r2SCAN with HSE06 band edges run on monoclinic YIn3S6 in P2_1/m, monoclinic, S_i, at the chemical potential limit most favorable to the defect finished: defect formation energy E^f for a mid-gap Fermi level = 1.44 eV
r²SCAN run on orthorhombic CaScO(BO3) in Pnma, orthorhombic finished: bulk modulus K = 122 GPa
r²SCAN run on MgIn2O4 in P4122, (001) surface, ending in half a plane of In over O, MgInO3, In, MgInO3, O, In and MgInO4 finished: specific surface energy = 1.43 J/m2
r²SCAN run on tetragonal ZnTl2 in I4/mcm, tetragonal, in the ZnIn2 lattice finished: lowest zone-centre optic mode frequency (negative when imaginary) = 35.89 cm-1
PET-OMAD-S (machine-learned potential) run on rhombohedral perovskite LaAlO3, [0001] axis strained uniaxially by +0.8% finished: E(ε) − E(0) = 0.922 meV atom⁻¹, tension-positive uniaxial stress = 3.165 GPa
r²SCAN run on trigonal Ac2AsH2Cl in P-3m1, trigonal finished: in-plane electron effective mass m*_ab = 0.40 m₀, effective electron mass in the c direction = 0.41 m₀
r2SCAN+U shifted to the HSE06 gap run on monoclinic CoRuO4 in P2_1/c, monoclinic finished: calculated onset–gap separation (E_onset − E_gap) = 0.09 eV, lowest photon energy with direct absorption coefficient α_dir ≥ 10 μm⁻¹ = 1.78 eV, 589 nm absorption coefficient due to k-conserving transitions = 40 per μm, ideal solar cell efficiency for a 0.5 μm thick absorber with direct absorption only = 27.2 %
dielectric-dependent PBE0 run on amorphous P0.9Al0.1O2.4 on 4H-SiC (remark: a learned potential made the glass) finished: calculated electronic band gap of the insulating layer = 9.35 eV
HSE06 run on YIrF7 in P21/c finished: calculated minimum vertical gap between the valence and conduction bands = 2.26 eV
GGA-PBEsol run on monoclinic Ag2In2Se3Te in C2, monoclinic finished: lowest zone-centre optic mode frequency (negative when imaginary) = 26.69 cm-1
SCAN run on Cd5SSe2Te2 in I4mm finished: density of states N(E) averaged over approximately E_F ± 0.2 eV = 0.138 states/eV per atom
r²SCAN run on rhombohedral TlSbF6 in R-3m, rhombohedral finished: stiffness matrix element C11 = 39.5 GPa, stiffness matrix element C12 = 18.7 GPa, stiffness matrix element C13 = 10.0 GPa, stiffness matrix element C33 = 36.2 GPa, stiffness matrix element C44 = 3.8 GPa, stiffness matrix element C14 = -0.3 GPa
HSE06 run on trigonal KNaThF6(01-11) surface in P-3, trigonal, terminated by F over KF2, from the bulk band edges finished: surface ionization potential (IP) = 10.04 eV
r2SCAN with HSE06 band edges run on rhombohedral K2Ge(IO3)6 in R-3, rhombohedral, V_O, at (0.06, 0.54, 0.12), Wyckoff 18f, μ_i from equilibrium with the crystal's decomposition phases (remark: further charges may be stable) finished: defect formation energy of the +2 charge state for E_F at the valence band edge = -2.17 eV, defect formation energy of the +1 charge state for E_F at the valence band edge = -0.28 eV, defect formation energy of the 0 charge state for E_F at the valence band edge = 1.33 eV
r2SCAN+rVV10 run on PdBr3 in C2/c finished: density of states effective mass for electrons = 0.68 m₀, effective conduction band density of states (300 K) = 1.4e+19 per cm³, CB1–CB2 separation = 0.24 eV, hole effective mass m_h* = 3.5 m₀, density-of-states mass m_d* for holes = 5.9 m₀, VB effective density of states at 300 K = 3.6e+20 per cm³
r²SCAN run on monoclinic Y2Zn3Ga2 in C2/m, monoclinic finished: E_f = -0.54 eV atom⁻¹
r²SCAN run on tetragonal Ni2RhPdSi2 in P4mm, tetragonal finished: V/N = 12.3 Å³ per atom
r2SCAN + SOC run on monoclinic Cu2HgSiSe3S in Cm, monoclinic, holes (remark: The undoped crystal's own electrons and holes change the coefficient by 10 μV/K or more up to 10¹⁹ per cm³ at 600 K and up to 10²⁰ at 900 K, and the second set's often at heavier doping and lower temperature too. Those values, of which some even have their sign reversed, hang on the gap, and on giving electrons and holes the same relaxation time. r2SCAN usually makes a gap too narrow. HSE06 gives these bands a gap of 1.05 eV) finished: highest power factor normalised by the relaxation time at 300 K = 18 ×10¹⁰ W/(m K² s), highest power factor normalised by the relaxation time at 600 K = 54 ×10¹⁰ W/(m K² s), highest power factor normalised by the relaxation time at 900 K = 76 ×10¹⁰ W/(m K² s)
LDA run on NbCo2Ga in Fm-3m finished: density of states N(E) averaged over approximately E_F ± 0.4 eV = 0.761 states/eV per atom, spin polarization near E_F = -4.22 %, largest atomic spin magnetic moment = 0.812 μB
HSE06 run on tetragonal Mg5CdZn2O8 in P4/mmm, tetragonal, at 2.5 GPa finished: calculated smallest valence-to-conduction band gap at the same k-point = 4.340 eV
r²SCAN run on RhSi on InGaP2(001) finished: interface energy = 1.17 J/m2
rVV10 run on trigonal Re2SSeTe2 in P3m1, trigonal finished: lowest zone-centre optic mode frequency (negative when imaginary) = 21.65 cm-1
r2SCAN+rVV10 run on rhombohedral Sn3Te4 in R-3m, rhombohedral finished: modulus of rigidity (G) = 10 GPa, elastic modulus = 27 GPa
MACE-MPA-0 (machine-learned potential) run on alpha-Sr2VO4 in I4/mmm, tetragonal, -1.5% (100) biaxial strain finished: V/N = 13.6 Å³ per atom; vs measured: unstrained Sr2VO4 (I4/mmm): volume = 13.22 Å³/atom (diffraction)